Simulation summary

1. Gd2MgPtO6 in P21/c: DFT (r2SCAN) cell volume per atom 11.8 A^3/atom
2. WPtCu in P4/nmm, +2% biaxial strain in the (110) plane: AM05 cell volume per atom 14.2 A^3/atom
3. monoclinic Ba2PtPuO6 in C2/m: r²SCAN+U cell volume per atom 16.6 A^3/atom
4. L12 Fe3Ga in Pm-3m, +2% uniaxial strain along [110]: MACE-MPA-0 (machine-learned potential) cell volume per atom 12.3 A^3/atom; vs experiment: unstrained Fe3Ga (Pm-3m): volume 12.45 Å³/atom (diffraction)
5. rhombohedral ZnSiS3 in R-3: DFT (LDA) (remark: doubtful: it relaxed to a cell whose proportions differ from the given one's by over 8%) cell volume per atom 16.5 A^3/atom
6. tetragonal Ba4SbAsO in I4mm: r²SCAN+rVV10 cell volume per atom 34.5 A^3/atom
7. tetragonal Fe4Ni3 in I4/mmm: DFT (r2SCAN) cell volume per atom 11.3 A^3/atom
8. Cr4SbSe8 in R-3m: DFT (r2SCAN) cell volume per atom 23.2 A^3/atom
9. hexagonal SrDySi4N7 in P6_3mc: DFT (r2SCAN) cell volume per atom 11.8 A^3/atom
10. cubic TiAuAl in F-43m: OFR2 cell volume per atom 18.3 A^3/atom
11. Ta5Al in Cmmm: DFT-PBEsol cell volume per atom 17.3 A^3/atom
12. RbKHgSe in I-4m2: PET-OMAD-S+D3(BJ) (machine-learned potential) cell volume per atom 29.6 A^3/atom
13. ZnICl in Cmmm: r²SCAN+rVV10 cell volume per atom 31.3 A^3/atom
14. monoclinic C2Cl4S2 in P2_1/c: PET-OMat-S+D3(BJ) (machine-learned potential) cell volume per atom 22.3 A^3/atom
15. hexagonal FeInO3: hybrid DFT (HSE06) cell volume per atom 11.7 A^3/atom; vs experiment: volume 11.67 Å³/atom (296 K, diffraction)
16. alpha-As2Te3 in C2/m, +1% uniaxial strain along [001]: rev-vdW-DF2 cell volume per atom 28.9 A^3/atom; vs experiment: unstrained As2Te3 (C2/m): volume 28.25 Å³/atom (diffraction)
17. triclinic Na2Sb2TeSe3 in P1: DFT (r2SCAN) cell volume per atom 29.0 A^3/atom
18. monoclinic Co2SnAs in P2_1/c: DFT (r2SCAN) cell volume per atom 14.6 A^3/atom
19. PdIn5 in P4/mmm, +0.75% uniaxial strain along [110]: DFT-PBEsol cell volume per atom 24.7 A^3/atom
20. Cs2SrF4 in I4/mmm, -1% biaxial strain in the (001) plane: HISS+SOC cell volume per atom 23.7 A^3/atom
21. tetragonal CsBe4P3 in P4/mmm, at 4 GPa: DFT (r2SCAN) cell volume per atom 16.1 A^3/atom
22. BaIn6Al2 in P4/mmm: HSE03+SOC cell volume per atom 26.9 A^3/atom
23. cubic Ni8IrS8 in Fm-3m: DFT (r2SCAN) cell volume per atom 14.6 A^3/atom
24. orthorhombic BeBr2 in Ibam: DFT (r2SCAN) cell volume per atom 28.7 A^3/atom; vs experiment: volume 26.77 Å³/atom (diffraction)